MoAl intermetallic (Fd-3m, no. 227), (001) facet, 4.6 Å thick / PBEsol+DMFT / Sommerfeld coefficient γ 8.828 mJ/(mol K²)
La3Ni2B2N3 (I4/mmm), double counting: fixed, bands: pbesol, kelvin: 600 / PBEsol+DMFT at 600 K with a fixed double counting, paramagnetic / E_g (DMFT, paramagnetic) 0.0 eV / DMFT mass renormalization 1.09 / DMFT Sommerfeld coefficient per mole of formula units 9.1 mJ/(mol K²) / largest long-lived local moment along one axis in paramagnetic DMFT 0.06 μB / maximum instantaneous local moment along a single axis (DMFT) 1.02 μB [lab value: La3Ni2B2N3 (I4/mmm): band gap 0 eV (a metal, no gap), Sommerfeld coefficient 26 mJ/(mol K²) (roughly, with some nitrogen vacancies, from the low-temperature heat capacity, on a polycrystal)]
Mg₁₁NiO₁₂ (magnesium nickel oxide) (P4/mmm, no. 123) / harmonic phonons (r2SCAN+U, with PBEsol+U's Born charges) / ratio of upper to lower edge of the lowest phonon band gap (r2SCAN+U, 1 if no gap) 1 / r2SCAN+U ZPE 73.5 meV/atom / lattice vibrational entropy at 298 K from r²SCAN+U harmonic phonons 331 J/(mol K) / C_V at 298 K (harmonic, r²SCAN+U) 442 J/(mol K)
Mg₂NiO₃ (magnesium nickel oxide) (P-3m1, no. 164) / r2SCAN+U / vibrational contribution to the entropy at 50 K 1.2 J/(mol K) / vibrational contribution to the entropy at 100 K 11.4 J/(mol K) / vibrational contribution to the entropy at 200 K 50.4 J/(mol K) / vibrational contribution to the entropy at 298 K 90.6 J/(mol K) / vibrational contribution to the entropy at 600 K 180.0 J/(mol K) / vibrational contribution to the entropy at 1000 K 253.2 J/(mol K)
Sc₄AsO₂ (Cccm, no. 66) / DFT (r2SCAN) / hull distance 110 meV/atom / cohesive energy E_c 5.72 eV/atom / DOS(E_F) 0.47 per eV per atom / band value of the electronic specific heat coefficient 7.70 mJ/(mol K²) / density 3.81 g/cm3
Rh₂VSn intermetallic (I4/mmm, no. 139) / DFT (r2SCAN) / C_V,m at 50 K 27.2 J/(mol K) / C_V,m at 100 K 64.8 J/(mol K) / C_V,m at 200 K 88.4 J/(mol K) / C_V,m at 298 K 94.4 J/(mol K) / C_V,m at 600 K 98.4 J/(mol K) / C_V,m at 1000 K 99.2 J/(mol K)
ScHfAu₄ intermetallic (P4/mmm, no. 123) / DFT (r2SCAN) / hull distance 8 meV/atom / cohesive energy E_c 4.77 eV/atom / DOS(E_F) 0.22 per eV per atom / band value of the electronic specific heat coefficient 3.06 mJ/(mol K²) / density 15.29 g/cm3 / formation energy per atom including spin-orbit coupling -0.788 eV/atom
Y₂RuAuC (yttrium ruthenium gold carbide) (P4/mmm, no. 123) / DFT (r2SCAN) / hull distance 0.0 meV/atom / cohesive energy E_c 5.75 eV/atom / DOS(E_F) 0.45 per eV per atom / band value of the electronic specific heat coefficient 5.25 mJ/(mol K²) / density 8.48 g/cm3 / formation energy per atom including spin-orbit coupling -0.643 eV/atom